Q: What does r²SCAN give for the (110) face of FeCo$_2$Ni (space group P4mm, tetragonal) (film thickness 3.5 Å)?
A: The net magnetic moment μ is 1.91 μB per atom.

Q: What does HSE06 give for tetragonal RbK₂PdF₅ (rubidium potassium palladium fluoride) (space group P4/mbm)?
A: The calculated minimum direct band gap is 4.70 eV, the calculated band gap with SOC is 4.62 eV and the calculated minimum direct band gap with spin-orbit coupling is 4.62 eV.

Q: What does r²SCAN give for AsP2BrO8 (space group C2/m)?
A: The calculated energy gap is 1.94 eV.

Q: What does r²SCAN give for Cu$_4$Mg$_2$V$_6$O$_{21}$ (space group P1, triclinic)?
A: The net magnetic moment μ is 0.06 μB per atom.

Task: estimate the r²SCAN result for Ca$_2$ZnAl$_7$ (space group P4mm, tetragonal).
Answer: imaginary part of the interband dielectric function at 0.5 eV 40, imaginary part of the interband dielectric function at 0.75 eV 31, imaginary part of the interband dielectric function at 1 eV 25, imaginary part of the interband dielectric function at 1.25 eV 24, imaginary part of the interband dielectric function at 1.5 eV 22 and imaginary part of the interband dielectric function at 2 eV 34

Task: estimate the r²SCAN result for cristobalite-type BAsO4 (space group I-4).
Answer: bulk elastic modulus 58 GPa
Experimentally, it has a bulk modulus of 49 GPa (powder, high-pressure X-ray diffraction).

Task: estimate the r2SCAN+SOC result for hole-type charge carriers in Mg$_2$ZnSeS$_2$ (space group Cmc2$_1$, orthorhombic).
Answer: Seebeck coefficient α for a doping density of 1e+18/cm³ at 900 K 768 μV K⁻¹, Seebeck coefficient α for a doping density of 1e+19/cm³ at 900 K 569 μV K⁻¹, Seebeck coefficient α for a doping density of 1e+20/cm³ at 900 K 373 μV K⁻¹ and Seebeck coefficient α for a doping density of 1e+21/cm³ at 900 K 190 μV K⁻¹

Q: What does r²SCAN give for CaNi$_2$Si$_2$ (space group I4/mmm, tetragonal)?
A: The density of electronic states at ε$_F$ is 0.54 per eV per atom.

Task: estimate the r2SCAN+U result for AgBiCo2F8 (space group Cmmm).
Answer: m$_h$* (∥ a) 1.9 m₀ and effective mass of holes in the b direction 15 m₀

Task: estimate the r2SCAN+rVV10 result for Fr$_2$AuAsCl$_6$ (space group Fm$\bar{3}$m, cubic).
Answer: energy above the convex hull 91 meV/atom, density ρ 5.52 g cm⁻³ and SOC-corrected formation energy -1.328 eV/atom

Q: What does r2SCAN+D4 give for Dy2ScAlTeSe5 (space group Cm)?
A: The lowest optical phonon frequency is 64 cm-1, the max. Gamma-point phonon frequency (incl. LO/TO splitting) is 347 cm-1, the total width of the hyperbolic bands is 195 cm-1 and the ω$_{min}$ of the polar optical modes is 70 cm-1.

Task: estimate the HSE06 result for Cu$_2$CdB$_2$O$_6$ (space group P2$_1$/c, monoclinic).
Answer: calculated minimum direct band gap 3.63 eV

Task: estimate the HSE06+SOC result for electrons in sulvanite Cu3NbS4 (space group P-43m).
Answer: Seebeck coefficient α for a doping density of 1e+18/cm³ at 900 K -748 μV K⁻¹, Seebeck coefficient α for a doping density of 1e+19/cm³ at 900 K -550 μV K⁻¹, Seebeck coefficient α for a doping density of 1e+20/cm³ at 900 K -352 μV K⁻¹ and Seebeck coefficient α for a doping density of 1e+21/cm³ at 900 K -162 μV K⁻¹

Q: What does r²SCAN give for Fe$_2$Sb$_3$ (space group R$\bar{3}$c, rhombohedral) (remark: metallic, and in good metals electrons carry most of the heat)?
A: The B/G is 1.54, the P-wave velocity V$_P$ is 4.12 km s⁻¹, the transverse acoustic velocity is 2.43 km s⁻¹, the Debye velocity is 2.70 km s⁻¹, the Debye temperature T$_D$ is 291 K and the κ$_{min}$ is 0.66 W m-1 K-1.

Task: estimate the r2SCAN+SOC result for Ba3Al3P5 (space group R-3c).
Answer: band gap E$_g$ including spin-orbit coupling (r2SCAN) 1.75 eV

Q: What does r2SCAN+rVV10 give for GaSeF (space group Pnnm, orthorhombic)?
A: The average Bader charge of Ga is 1.36 e, the average Bader charge of Se is -0.60 e and the average Bader charge of F is -0.76 e.